| Crystal | Symmetry | Case | observed | Method | Remark | Result |
|---|---|---|---|---|---|---|
| mullite-type Al4Bi2O9 | - | mobile electrons | - | r2SCAN with spin–orbit coupling | - | highest power factor over relaxation time (300 K) 3.7 ×10¹⁰ W/(m K² s); highest power factor over relaxation time (600 K) 11 ×10¹⁰ W/(m K² s); highest power factor over relaxation time (900 K) 20 ×10¹⁰ W/(m K² s) |
| O3PdSe | P21/m, No. 11 | Cu interstitial (Cu_i), in equilibrium with the host's decomposition products | - | r2SCAN+rVV10 with HSE06 band edges | further charges may be stable | formation energy with Fermi level in mid gap 1.89 eV |
| La6CoRhIn2 | P-1 | - | - | r2SCAN | - | net moment 0.00 μB/atom |
| tetragonal BMn2 | I4/mcm, No. 140 | - | volume = 9.29 Å³/atom (diffraction) | r2SCAN | - | volume 9.2 Å³/atom |